{"formula": "AlOCl", "sg": "Pmmn", "xc": "rev-vdW-DF2", "remark": "without LO-TO splitting", "highest zone-center phonon [cm⁻¹]": 794}
{"formula": "SrO", "sg": "P6₃/mmc", "xc": "r²SCAN", "remark": "without LO-TO splitting", "highest zone-center phonon [cm⁻¹]": 478, "lab value": "SrO (Fm-3m): highest zone-centre phonon = 224.2 cm⁻¹ (TO mode)"}
{"formula": "In₅GaP₅As", "sg": "P3m1", "case": "-1% (112̄0) biaxial strain", "xc": "GFN1-xTB (tight binding)", "remark": "without LO-TO splitting", "highest zone-center phonon [cm⁻¹]": 369}
{"formula": "ordered Hf₀.₅Zr₀.₅O₂", "sg": "Pmmn", "case": "shear strain of +1.5% between the [010] and [100] directions", "xc": "r²SCAN", "remark": "without LO-TO splitting", "highest zone-center phonon [cm⁻¹]": 669}
{"formula": "CuSnBi", "sg": "F4̄3m", "xc": "LDA", "remark": "without LO-TO splitting", "highest zone-center phonon [cm⁻¹]": 112}
{"formula": "CaCoSb₂", "sg": "P4/nmm", "xc": "MACE-MPA-0 (machine-learned potential)", "remark": "without LO-TO splitting", "highest zone-center phonon [cm⁻¹]": 207}
{"formula": "Nb₅Mo₃", "sg": "Cmmm", "xc": "GGA-PBEsol", "remark": "without LO-TO splitting", "highest zone-center phonon [cm⁻¹]": 263}
{"formula": "CsAgBr₂F", "sg": "I4/mmm", "xc": "GGA-PBEsol", "remark": "without LO-TO splitting", "highest zone-center phonon [cm⁻¹]": 408}
{"formula": "Ba₃AlSb₃", "sg": "Cmce", "xc": "r2SCAN+rVV10", "remark": "without LO-TO splitting", "highest zone-center phonon [cm⁻¹]": 293}
{"formula": "SiO₂", "sg": "Ibam", "case": "-3.6% strain applied along the [100] axis", "xc": "r²SCAN", "remark": "without LO-TO splitting", "highest zone-center phonon [cm⁻¹]": 1236, "lab value": "unstrained SiO2 (rutile (stishovite), P42/mnm): highest zone-centre phonon = 967 cm⁻¹ (Raman scattering)"}
{"formula": "ordered Hf₀.₅Zr₀.₅Li", "sg": "P4mm", "case": "lattice parameters set to HfZrAg₂ values", "xc": "HSE", "remark": "without LO-TO splitting", "highest zone-center phonon [cm⁻¹]": 408}
{"formula": "LiCuSc₂Se₄", "sg": "I4̄2m", "xc": "LDA", "remark": "without LO-TO splitting", "highest zone-center phonon [cm⁻¹]": 341}
{"formula": "Sr2LaMoO6", "sg": "P21/c", "xc": "r2SCAN+U", "remark": "without LO-TO splitting", "highest zone-center phonon [cm⁻¹]": 743}
{"formula": "Ga4PAs2Sb", "sg": "P-4m2", "xc": "GGA-PBEsol", "remark": "without LO-TO splitting", "highest zone-center phonon [cm⁻¹]": 336}
{"formula": "CuZn2(PO4)2", "sg": "P-1", "xc": "r²SCAN", "remark": "without LO-TO splitting", "highest zone-center phonon [cm⁻¹]": 1093}
{"formula": "Rb₂VCl₃F", "sg": "Immm", "xc": "GGA-PBEsol", "remark": "not the ground state; without LO-TO splitting", "highest zone-center phonon [cm⁻¹]": 339}